compound & symmetry & system & theory & remark & result & experiment \\
\hline
Al2 Cr1 V5 & I4/mmm, tetragonal & - & r2SCAN & - & mean Bader charge (V) 0.21 e; mean Bader charge (Cr) -0.51 e; mean Bader charge (Al) -0.28 e & - \\
Ce1 Se2 Tl1 & R-3m, rhombohedral & - & r2SCAN+rVV10 & - & energy above hull 0.0 meV/atom; cohesive energy 4.60 eV/atom; density 6.73 g/cm³; formation energy with spin-orbit coupling -1.538 eV/atom & - \\
Cr1 Mn1 Sc1 & Amm2, orthorhombic & - & r2SCAN & - & theoretical band gap 0.00 eV & - \\
Bi1 O7 Y3 (001) surface & P-1, triclinic & half a layer of Bi termination above O & r2SCAN & - & filled surface states above valence top 0.36 eV; tensile surface stress averaged over directions -0.8 N/m & - \\
orthorhombic Sb2S3(100) covered by cubic AlP(110) & - & - & r2SCAN+rVV10 with HSE06 band edges & - & valence offset (film less substrate) 0.12 eV; conduction offset (film less substrate) 0.60 eV & - \\
YCuSe2 & C2/m & interstitial Cu & HSE06 & - & transition level above valence band (+1/0) 1.91 eV; transition level below conduction band (+1/0) 0.06 eV & - \\
Cu3 O16 P4 Sb1 & Pm, monoclinic & - & r2SCAN & - & field gradient Vzz (Sb) 12.3 ×10²¹ V/m²; field gradient's asymmetry (Sb) 0.25; quadrupole coupling size (Sb) 161 MHz; highest NQR line (Sb) 47.8 MHz & - \\
Fm-3m Pt(110) on F-43m AlP(110) & - & - & r2SCAN+rVV10 with HSE06 band edges & this method failed a lab check: a barrier's change between two metals on one substrate & electron barrier 0.84 eV; hole barrier 1.43 eV & - \\
B11 TiCu & - & -3% (110) biaxial strain & HSE06 & - & density of states within about 0.2 eV of the Fermi level 0.424 states/eV per atom; mean Fermi velocity 5.059 10⁵ m/s; energy relative to the unstrained cell 26.97 meV/atom; mean in-plane stress, positive in tension -10.80 GPa & - \\
Mg1 O8 Ru2 Tl1 & C2/m, monoclinic & - & r2SCAN & - & plasma frequency 0.84 eV; rms Fermi velocity 1.35 ×10⁵ m/s; resistivity times mean free path 102 ×10⁻¹⁶ Ω m²; lowest plasma frequency 0.61 eV; highest plasma frequency 1.00 eV; resistivity times mean free path along best axis 76.4 ×10⁻¹⁶ Ω m² & - \\
B1 Cu1 S2 & I-42d, tetragonal & - & WC & - & theoretical smallest direct gap 1.611 eV & band gap 3.61 eV (powder, UV-Vis diffuse reflectance) \\
WSeS on PtTe2 & - & - & r2SCAN+rVV10 & - & binding energy 15.79 meV/Å²; spacing 3.585 Å; interface dipole 0.085 eV & - \\